crystal; space group; case; method; remark; result; measured
Pd2Ga; Pnma; -; AM05; -; atomic volume 14.3 Å3/atom; volume 14.43 Å³/atom (295 K, diffraction)
CsVI3 (10-10) surface; P6_3/mmc; 13.8 Å thick layer; DFT (r2SCAN); not the ground state; E_vac − E_CBM 2.24 eV; -
Ca2Ni4InAs3; P-4m2; -; DFT (r2SCAN); -; "electric field gradient V_zz at Ca -1.06 ×10²¹ V/m²; EFG asymmetry (Ca) 0.80; Ca quadrupolar coupling constant C_Q (absolute value) 1.05 MHz; highest Ca NQR frequency 0.210 MHz; electric field gradient V_zz at In -14.8 ×10²¹ V/m²; EFG asymmetry (In) 0.00"; -
nitratine (NaNO3); R-3c; (10-11)-oriented surface, top layer a half layer of NaO2, then NO; DFT (r2SCAN); -; outward displacement of the outermost Na atoms relative to the slab centre -0.16 angstrom; -
InGaMgO4; R3m; -; DFT (PBEsol); without LO-TO splitting; maximum zone-center phonon frequency (no LO-TO splitting) 646 cm⁻¹; -
C10H4Fe2O7S; P-1; -; r2SCAN+rVV10 shifted to the HSE06 gap; -; "principal refractive index at 589 nm (25° from a) 1.90; refractive index at 589 nm for light polarized at 9° to b 1.99; refractive index at 589 nm at 17° to the c axis 2.09"; -
ordered Ga0.5Al0.5P0.25As0.75; P3m1; [0001] axis strained uniaxially by +2%; hybrid DFT (HSE06); -; "calculated E_g^dir 1.816 eV; harmonic mean of the directional hole effective masses 0.225 m_0; strain-induced change in total energy 4.205 meV per atom; σ (uniaxial, tension positive) 3.005 GPa"; -
CaCl2·6H2O; P321; -; r2SCAN+rVV10; -; "elastic shear modulus 12.8 GPa; Young's modulus 33.3 GPa; Poisson's ratio (μ) 0.30; D_calc 1.80 g/cm3; bulk modulus of elasticity 27.2 GPa; universal anisotropy 0.34"; density 1.71 g/cm³ (antarcticite, specific gravity)
SrNiYTaO6; F-43m; -; DFT (r2SCAN); -; largest atomic spin magnetic moment 1.666 Bohr magnetons; -
Sb2SeS2; C2/m; -; r2SCAN+rVV10; -; "average partial charge on antimony by Bader partitioning 1.14 e; average partial charge on selenium by Bader partitioning -0.73 e; average partial charge on sulfur by Bader partitioning -0.78 e"; -
MgGeO3; P21/m; -; HSE06+BSE; -; "exciton binding energy (lowest direct state) 0.744 eV; optical gap (lowest bright exciton) 4.677 eV; index of refraction n at a wavelength of 589 nm accounting for electron-hole attraction 1.795"; MgGeO3 (phase not stated): refractive index 1.755 (at 589 nm, middle principal value)
ZnZr6N4; Cmcm; -; DFT (r2SCAN); -; "elastic tensor component C11 334 GPa; elastic tensor component C12 138 GPa; elastic tensor component C13 117 GPa; elastic tensor component C22 325 GPa; elastic tensor component C23 127 GPa; elastic tensor component C33 325 GPa"; -